| Compound | Space group | System | Functional | Remark | Result | experimental value |
|---|---|---|---|---|---|---|
| MgIn | Pm-3m | - | PBEsol, harmonic | - | lowest optical phonon at Γ (negative if imaginary) by PBEsol 173 cm⁻¹; highest phonon at Γ without the LO shift by PBEsol 173 cm⁻¹; lowest phonon among the waves that double the cell (negative if imaginary) by PBEsol -23 cm⁻¹; frequency of the most imaginary phonon by PBEsol (negative, or 0 if there is none) -23 cm⁻¹; top of the phonon spectrum by PBEsol 202 cm⁻¹ | - |
| 1T-PtSe<sub>2</sub> | P-3m1 | 2D form, 3-layer | PBE+D3(BJ) | - | cleavage energy 0.7 J/m2 | - |
| rock-salt KBr | Fm-3m | - | GGA-PBE | - | Poisson's ratio (Hill average) 0.265; longitudinal speed of sound in a polycrystal 2.996 km/s; transverse speed of sound in a polycrystal 1.694 km/s; elastic Debye temperature 167.1 K | Poisson's ratio 0.3 (rocksalt), longitudinal speed of sound 3.075 km/s (isotropic speed), transverse speed of sound 1.7 km/s (at 298 K), Debye temperature 177 K (rock salt) |
| BeBP2 | P-4m2 | - | r²SCAN | - | volume 13 Å³/atom | - |
| CuNi<sub>3</sub>O<sub>4</sub> | Cmmm | - | r²SCAN+U | the magnetic order is undecided | largest atomic moment 1.66 μB; magnetisation 0.00 T | - |
| zinc blende InP | F-43m | (001) in-plane biaxial strain of +0.75% | GW (G0W0@LDA) | - | computed band gap 1.1 eV | unstrained InP (cubic, F-43m): band gap 1.34 eV (293 K) |
| Cu<sub>3</sub>Au<sub>2</sub>O<sub>6</sub> | C2 | - | r²SCAN | - | shear modulus 23 GPa; Young's modulus 63 GPa | - |
| HgIn2S4 | P-42c | - | r²SCAN | - | density 5.09 g/cm³; energy above competing phases 41 meV/atom; cohesive energy 3.04 eV/atom | HgIn2S4 (spinel, Fd-3m): density 5.79 g/cm³ |
| ordered GaSe<sub>0.5</sub>S<sub>0.5</sub> | - | 2D form | HSE06@PBE | - | electron affinity 3.6 eV | - |
| ZrSeCl<sub>3</sub> | P2/c | - | r²SCAN+D4 | - | computed band gap 1.7 eV | - |
| AlB<sub>2</sub>P<sub>2</sub>As | I-4m2 | +1.5% uniaxial strain parallel to [001] | GGA-PBEsol | - | lowest optical phonon at the zone centre (negative if imaginary) 144.7 cm⁻¹; mean lattice thermal conductivity at 300 K 109.2 W/(m K); lattice thermal conductivity across the c axis at 300 K 131.0 W/(m K); mean lattice thermal conductivity at 300 K with a single isotope of each element 111.3 W/(m K) | - |
| LaCo<sub>2</sub>B<sub>2</sub> | I4/mmm | +2% uniaxial strain parallel to [001] | CHGNet 0.3.0 (machine-learned potential) | - | lowest optical phonon at the zone centre (negative if imaginary) 77.70 cm⁻¹ | - |
| Zn<sub>12</sub>As<sub>2</sub>S<sub>15</sub> | Cm | - | HSE | - | computed band gap 2.4 eV | - |
| Be<sub>4</sub>N<sub>2</sub>S | Fd-3m | - | r²SCAN | - | volume 9 Å³/atom | - |
| Cs<sub>4</sub>CoO<sub>2</sub>Te | I4<sub>1</sub>/amd | - | r²SCAN | - | formation energy -1.3 eV/atom | - |
| Ni<sub>3</sub>In<sub>2</sub>Ga | P-6m2 | - | r²SCAN | - | density 8.26 g/cm³; energy above competing phases 17 meV/atom; cohesive energy 3.87 eV/atom; states at Fermi level 0.44 per eV per atom | - |